First-principles data

tetragonal AgInTe2 (silver indium telluride) (P-4m2)
functional: DFT-PBEsol
lowest optical phonon frequency at Γ (imaginary shown as negative): 32.04 cm^-1
average linear thermal expansion coefficient at 300 K: 5.174 ×10⁻⁶ K⁻¹
mean Gruneisen parameter ⟨γ⟩ (300 K): 0.566
molar heat capacity at constant pressure and 300 K: 97.56 J/(mol K)
entropy S at T = 298.15 K: 189.40 J/(mol K)
measured: AgInTe2 (I-42d): linear thermal expansion coefficient 5.5 10⁻⁶/K

hexagonal intermetallic AuPd (P-6m2)
functional: DFT (r2SCAN)
lowest optical phonon frequency at Γ (imaginary shown as negative): 60.76 cm^-1
average linear thermal expansion coefficient at 300 K: 13.48 ×10⁻⁶ K⁻¹
linear thermal expansion coefficient perpendicular to the c axis at 300 K: 15.01 ×10⁻⁶ K⁻¹
c-axis coefficient of thermal expansion (CTE) at 300 K: 10.43 ×10⁻⁶ K⁻¹
mean Gruneisen parameter ⟨γ⟩ (300 K): 2.725
molar heat capacity at constant pressure and 300 K: 51.02 J/(mol K)

beta-beryllia (BeO)
functional: DFT (r2SCAN)
lowest optical phonon frequency at Γ (imaginary shown as negative): 186.8 cm^-1
average linear thermal expansion coefficient at 300 K: 4.516 ×10⁻⁶ K⁻¹
linear thermal expansion coefficient perpendicular to the c axis at 300 K: 5.094 ×10⁻⁶ K⁻¹
c-axis coefficient of thermal expansion (CTE) at 300 K: 3.360 ×10⁻⁶ K⁻¹
mean Gruneisen parameter ⟨γ⟩ (300 K): 0.926
molar heat capacity at constant pressure and 300 K: 26.16 J/(mol K)
measured: BeO (P63mc): linear thermal expansion coefficient 7.1 10⁻⁶/K (in the basal plane, 301 to 525 K), linear thermal expansion coefficient 6.3 10⁻⁶/K (along c, 301 to 525 K), Grüneisen parameter 1.19 (298 K), heat capacity 25.6 J/(mol K) (298.15 K, evaluated compilation); BeO (wurtzite, P63mc): linear thermal expansion coefficient 9 10⁻⁶/K (ceramic)

orthorhombic Hf2Ti2CN3 (Pmmm)
functional: DFT (r2SCAN)
lowest optical phonon frequency at Γ (imaginary shown as negative): 120.4 cm^-1
average linear thermal expansion coefficient at 300 K: 6.125 ×10⁻⁶ K⁻¹
mean Gruneisen parameter ⟨γ⟩ (300 K): 1.744
molar heat capacity at constant pressure and 300 K: 154.08 J/(mol K)
entropy S at T = 298.15 K: 144.80 J/(mol K)